* KNaTl2Se4 [I422]: r²SCAN+rVV10 computed least direct gap 1.44 eV
* TiZnLi₂O₄ [I4̄2m]: HSE06 computed least direct gap 6.18 eV, density 3.58 g/cm³, energy above competing phases 33 meV/atom
* NaLi2VO4 [I-42m]: HSE06 computed least direct gap 5.55 eV
* Al₂CdTe₄ [P3m1]: vdW-DF3-opt2 computed least direct gap 0.28 eV
* TeS₂ (tellurium disulfide) [C2]: HSE06 computed least direct gap 2.50 eV
* Cd₂PI [I4̄2d]: r²SCAN+rVV10 computed least direct gap 1.57 eV
* GdAgTe₂ [P3m1]: r²SCAN+rVV10 computed least direct gap 1.48 eV
* wulfenite (lead(II) molybdate) [I4₁/a]: HSEsol computed least direct gap 3.89 eV, density 6.98 g/cm³, energy above competing phases -77 meV/atom; vs measured: density = 6950 kg/m³ (scheelite, 298 K)
* InO (indium(II) oxide) [I4/mmm]: r2SCAN computed least direct gap 1.07 eV
* IrTlNa₂F₆ [R3]: r²SCANh computed least direct gap 3.90 eV, density 6.34 g/cm³
* AuBiBaO₂ [Cmcm]: HSE06 computed least direct gap 2.30 eV
* InNaF₄ [Cmc2₁]: PBE computed least direct gap 4.03 eV
* KBO₂ (potassium metaborate) [Cmc2₁]: HSE06 computed least direct gap 5.99 eV
* Na₂HfF₆ (sodium hexafluorohafnate(IV)) [P3̄1m]: HSE06 computed least direct gap 9.74 eV
* URbO₃Cl [P2₁/m]: HSE06 computed least direct gap 3.82 eV
* Ag₃RbSe₂ [C2/m]: HSE06 computed least direct gap 0.87 eV
* Mo₂SrRaO₈ [P3̄m1]: HSE06 computed least direct gap 6.16 eV, density 4.21 g/cm³, energy above competing phases 41 meV/atom
* K₂SiS₃ (potassium metathiosilicate) [C2/m]: HSE06 computed least direct gap 3.88 eV
* NbTaLi₆S₈ [F4̄3m]: HSE06 computed least direct gap 3.91 eV
* Pb2ThGe2O8 [R-3m]: HSE06 computed least direct gap 4.73 eV
* AuKH₂ [P4/mmm]: HSE06 computed least direct gap 2.95 eV
* MnCoBaOS₂ [P2₁/m]: HSE06 computed least direct gap 3.53 eV, density 4.23 g/cm³
* VSbO₄ (vanadium antimonate) [I4₁md]: HSE06 computed least direct gap 2.32 eV
* Cu₂AgPSe₃S [Pmn2₁]: HSE06 computed least direct gap 1.70 eV
* SnLi₂Se₂ [P3̄m1]: HSEsol computed least direct gap 1.49 eV, density 4.48 g/cm³, energy above competing phases 65 meV/atom
* K₃CuF₆ (tripotassium hexafluorocuprate) [P2₁/c]: r2SCAN computed least direct gap 2.33 eV
* SnCsIBr₂ [Pmc2₁]: r²SCAN+rVV10 computed least direct gap 0.64 eV; vs measured: SnCsIBr2 (alloy, Pm-3m): band gap = 1.65 eV (optical absorption onset)
* CuK₅As₂ [P6₃/mmc]: HSE06 computed least direct gap 1.06 eV
* stibiotantalite (TaSbO₄): r2SCAN computed least direct gap 3.48 eV; vs measured: band gap = 3.7 eV (powder, diffuse reflectance)
* Sb₂NH₃O₃ [P31m]: HSE06 computed least direct gap 3.86 eV
* IrAsSe [Pmn2₁]: HSE06 computed least direct gap 2.46 eV
* Cs2Ti2O5 [Fdd2]: r²SCAN+U computed least direct gap 4.36 eV